We ran DFT-r2SCAN on Sr2Ni2Ag (Immm) and found that its Ni quadrupolar coupling magnitude is 8.57 MHz, its highest pure quadrupole resonance frequency of nickel is 4.29 MHz, its principal EFG component V_zz at the Ag site is -10.4 ×10²¹ V/m² and its electric field gradient asymmetry η at the silver nucleus is 0.75.
We ran r²SCAN+U+rVV10 on cesium manganese tribromide (R-3m) and found that its electron effective mass m* is 1.50 m_0.
We ran DFT-r2SCAN on NbRhPdCu (I-4m2) and found that its volume per atom is 14.4 A^3/atom.
We ran HSE06+SOC on conduction-band electrons in Ca2HfSnO6 (P21/c) and found that its 300 K Seebeck coefficient when doped to 1e+18 carriers per cubic centimeter is -421 μV K⁻¹, its 300 K Seebeck coefficient when doped to 1e+19 carriers per cubic centimeter is -240 μV K⁻¹, its 300 K Seebeck coefficient when doped to 1e+20 carriers per cubic centimeter is -115 μV K⁻¹ and its 300 K Seebeck coefficient when doped to 1e+21 carriers per cubic centimeter is -46 μV K⁻¹.
We ran DFT-HSE06 on Sr3Fe3SbSi2O14 (P321) and found that its max. abs. magnetic moment per Fe atom (within atomic spheres) is 3.87 μ_B and its max. abs. magnetic moment per O atom (within atomic spheres) is 0.16 μ_B. When Sr3Fe3SbSi2O14 (P321) is measured, the ordered moment is 4.31 μB (for Fe, 1.8 K, neutron powder diffraction).
We ran r²SCAN+rVV10 on C9H12N4O2S (C2/m) and found that its principal EFG component V_zz at the S site is 20.1 ×10²¹ V/m², its electric field gradient asymmetry η at the sulfur nucleus is 0.97, its S quadrupolar coupling magnitude is 33.7 MHz and its highest pure quadrupole resonance frequency of sulfur is 19.3 MHz.
We ran HSE06+D3(BJ) on SbS (C2/m) and found that its electronic density of states near the Fermi level (within about 0.2 eV) is 0.055 states/eV per atom.
When C28H18N6O10Zn2 (P-1) is calculated with r²SCAN+rVV10, the n(N 2p) per atom summed over filled states is 3.4, the nitrogen 2p band centre (filled states only, valence band top at zero) is -5.38 eV, the n(H 1s) per atom summed over filled states is 0.7 and the hydrogen 1s band centre (filled states only, valence band top at zero) is -6.24 eV.